Calculations on MoRb₂I₂Cl₄ (I4/mmm) with r2SCAN+U+rVV10 yield a magnetic moment per atom of 0.00 μB per atom.
With r2SCAN, we obtain for WYYbLiO₆ (P2₁) a magnetic moment per atom of 0.00 μB per atom.
Calculations on GdPt (Pnma) with HSE06+D3 yield a magnetic moment per atom of 3.58 μB per atom. In experiments on it, the net moment is 3.35 μB/atom (at 4.2 K, from the spontaneous magnetisation).
With r2SCAN+rVV10, we obtain for NpCsTe₂ (P6₃/mmc) a magnetic moment per atom of 1.00 μB per atom.
Calculations on Cu6ZnGe2 (P-62m) with r2SCAN yield a magnetic moment per atom of 0.00 μB per atom.
With r2SCAN+rVV10, we obtain for AlAuSe₂ (P4₂/m) a magnetic moment per atom of 0.00 μB per atom.
Calculations on Ga4Al2Te3S3 (Cmc21) with r2SCAN+rVV10 yield a magnetic moment per atom of 0.00 μB per atom.
With r2SCAN+U+rVV10, we obtain for Fe₂LiKI₈ (C2/m) a magnetic moment per atom of 0.00 μB per atom.
Calculations on PtNi (Pm3̄m) (at the lattice parameters of NiAl) with PBEsol+SOC yield a magnetic moment per atom of 0.00 μB per atom. Experimentally, unstrained PtNi (disordered, Fm-3m) has a saturation moment per atom of 0.25 μB (disordered, vibrating sample magnetometer).
Calculations on GaNiTi (P6̄2m) with r2SCAN (remark: the magnetic order is undecided) yield a magnetic moment per atom of 0.05 μB per atom.
With LAK, we obtain for RuCrO₄ (I4₁md) a magnetic moment per atom of 0.00 μB per atom.
With r2SCANh, we obtain for Cu₆B₁₂O₂₅ (C2) (remark: the magnetic order is undecided) a magnetic moment per atom of 0.05 μB per atom.
With r2SCAN, we obtain for Ni₂HfSi₃ (I4/mmm) a magnetic moment per atom of 0.00 μB per atom.
Calculations on orthorhombic heptachromium tricarbide with PBE0 yield a magnetic moment per atom of 0.20 μB per atom.
Calculations on MgCo5 (P-62m) with AM05 yield a magnetic moment per atom of 1.20 μB per atom.
With r2SCAN+U, we obtain for Ba2MnO3 (C2/c) a magnetic moment per atom of 0.00 μB per atom.
With r2SCAN+U, we obtain for Mo₂CaO₄ (Pmmn) a magnetic moment per atom of 0.00 μB per atom.
With r2SCAN, we obtain for SrCa3Hf4O12 (Pm) a magnetic moment per atom of 0.00 μB per atom.
With r2SCAN, we obtain for FeSbS (P21/c) a magnetic moment per atom of 0.00 μB per atom.
With r2SCAN, we obtain for PtNa₂RbF₈ (P2/m) a magnetic moment per atom of 0.00 μB per atom.
With r2SCAN, we obtain for Ga₄Rh₂Sc₅ (Pbam) a magnetic moment per atom of 0.00 μB per atom.
With LDA+SOC, we obtain for Ga₄Mn (Im3̄m) (at 4 gigapascals) a magnetic moment per atom of 0.00 μB per atom.
With r2SCAN+rVV10, we obtain for BaSe (Immm) a magnetic moment per atom of 0.00 μB per atom.
With LDA, we obtain for Rh₂FeHf₃(1 1 0) surface (P4/mmm) (film thickness 8.8 Å) a magnetic moment per atom of 0.00 μB per atom.
With r2SCAN, we obtain for Ca5Rh2Sb (I4/mcm) a magnetic moment per atom of 0.06 μB per atom.
Calculations on Zn₄CoNb₅ (P4/mmm) with LDA (remark: doubtful) yield a magnetic moment per atom of 0.00 μB per atom.
Calculations on Al₂SiTe (P3̄m1) with r2SCAN+rVV10 yield a magnetic moment per atom of 0.00 μB per atom.
Calculations on LiAu₂Gd (Fm3̄m) with LDA+U yield a magnetic moment per atom of 1.85 μB per atom.
Calculations on GeV₂O₆ (P1̄) with HSE06 (remark: the magnetic order is undecided) yield a magnetic moment per atom of 0.22 μB per atom.
With r2SCAN, we obtain for TiCu2Ni2 (I4/mmm) a magnetic moment per atom of 0.06 μB per atom.
With r2SCAN, we obtain for Fe₃Ti₂Sc (P4/mmm) a magnetic moment per atom of 0.46 μB per atom.
Calculations on VCr₂O₆ (Pbcn) with r2SCAN+U yield a magnetic moment per atom of 0.56 μB per atom.